- Y3LuB4 (Cm), +0.8% biaxial strain in the (001) plane: MACE-MPA-0 (machine-learned potential) (remark: without LO-TO splitting) highest Γ-point phonon frequency 880 cm⁻¹
- Hf2ZrCoIr2Al3 (Amm2, no. 38): DFT (r2SCAN) EFG Vzz (Zr) 5.73 ×10²¹ V/m², quadrupole asymmetry parameter for zirconium 0.11
- La3Au4Al2 (C2/m, no. 12), (010) slab, La3Au4Al2 termination above La3Au4Al2: DFT (r2SCAN) directionally averaged tensile surface stress 1.2 N/m
- LaPd4Cu2 (I4/mmm): DFT (r2SCAN) absolute value of the nuclear quadrupole coupling constant of palladium 170 MHz, highest pure quadrupole resonance frequency of palladium 50.3 MHz, EFG Vzz (Cu) -0.20 ×10²¹ V/m², quadrupole asymmetry parameter for copper 0.01, absolute value of the nuclear quadrupole coupling constant of copper 1.06 MHz, highest pure quadrupole resonance frequency of copper 0.532 MHz
- Sr2Zn2O2SeS (P3m1, no. 156), hydrogen interstitial, in the growth limit that most favours this defect: r2SCAN with HSE06 band edges E_form (EF at midgap) 1.01 eV
- SrZn2 (P6/mmm, no. 191): DFT-PBEsol lowest ω_opt(Γ) (< 0 if imaginary) 115.1 cm⁻¹, phonon-limited basal-plane resistivity at 300 K 15.47 μΩ cm, ρph(300 K) along c 26.08 μΩ cm, electron-phonon coupling strength λ 0.516, electronic MFP λe (T = 300 K) 6.288 nm
- UAsS (P4/nmm): DFT (r2SCAN) computed bandgap 0.0 eV; vs experiment: band gap 0 eV (a metal, no gap)
- Zn2AlNO2 (Cmc21): SevenNet-l3i5 (machine-learned potential) average volume per atom 12 Å³/atom
- WTeO6 (R-3), (10-11) surface, ending in half a plane of Te over O: DFT (r2SCAN) surface energy per unit area 1.0 J m-2
- Pd2TeSe6 (P-31m, no. 162), (11-20) slab, slab thickness = 10.1 Å: HSE12s computed bandgap 0.6 eV
- FrFe2Cl7 (Aea2, no. 41): r2SCAN+U average volume per atom 32 Å³/atom
- BaAlF6 (R-3m, no. 166): DFT (r2SCAN) shear modulus G 24.0 GPa, E-modulus 63.7 GPa, Poisson's coefficient ν 0.33, mass density 4.27 g/cm^3, bulk modulus 61.4 GPa, universal anisotropy index A^U 0.89
- amorphous B50Y32Al18 oxide: r2SCAN+rVV10 (remark: a learned potential made the glass) Cahill-Watson-Pohl minimum thermal conductivity at T = 300 K 1.1 W/m·K, high-temperature minimum thermal conductivity (Cahill model) 1.3 W/m·K, longitudinal speed of sound 5.73 km s⁻¹, transverse acoustic velocity 3.01 km s⁻¹
- Mn4Al11 (P-1, no. 2): DFT (r2SCAN) rms vibrational amplitude of manganese along a single axis at T = 298 K 0.065 angstrom, rms vibrational amplitude of aluminum along a single axis at T = 298 K 0.084 angstrom
- Rb3CrS4 (I-43m): SevenNet-l3i5 (machine-learned potential) average volume per atom 32 Å³/atom
- amorphous Si81La19 oxynitride with 29% N: a learned potential ρ 3.407 g/cm^3, number of atoms per unit volume 73.065 atoms/nm³, average cation CN 4.553
- rutile IrO2, uniaxial strain ∥ [001]: -1.5%: DFT (r2SCAN) electron-phonon resistivity at 300 K 9 μΩ cm; vs experiment: unstrained IrO2 (P42/mnm): resistivity 30 μΩ cm (295 K)
- K2Mg2AsP (P4mm, no. 99), magnesium-site lithium: r2SCAN+rVV10 with HSE06 band edges (remark: further charges may be stable) ZPL of the conduction-band-to-defect transition (initial charge state 0) 2.02 eV
- amorphous Si0.41Ta0.36Mg0.23O1.75N0.13: DFT (r2SCAN) (remark: a learned potential made the glass) ΔEf -2.781 eV per atom
- Ti2Cr (I4/mmm), +3% biaxial strain in the (001) plane, other dimensions held: DFT (r2SCAN) density of states within about 0.2 eV of the Fermi energy 1.612 states/eV per atom, average electron speed at the Fermi level 2.383 10⁵ m/s, strain energy Es 24.80 meV per atom, average of the two in-plane principal stresses (tension taken as positive) 9.003 GPa
- Zn17In2 (R-3m): DFT (r2SCAN) energy width ΔE of the hyperbolic window 0.00 eV, mean imaginary dielectric constant ε₂ due to interband transitions at wavelengths of 800 to 2500 nm 93
- Nb2PdPt6 (C2/m, no. 12): DFT (r2SCAN) absorption cross section per unit volume of a small sphere in water from 400 to 700 nm 8.6 μm²/μm³, absorption cross section per unit volume of a small sphere in water from 700 to 1350 nm 3.0 μm²/μm³
- Pr6N3S4Br (Pnma, no. 62): DFT (r2SCAN) electron DOS mass mde 2.5 m_e, effective DOS Nc (T = 300 K) 9.7e+19 per cm³, gap to the next-higher conduction band 0.00 eV, effective hole mass 1.9 m_e, valence band DOS mass 3.7 m_e, VB effective density of states at 300 K 1.8e+20 per cm³
- Ba2In3GaO8 (R-3m): DFT (r2SCAN) average volume per atom 15 Å³/atom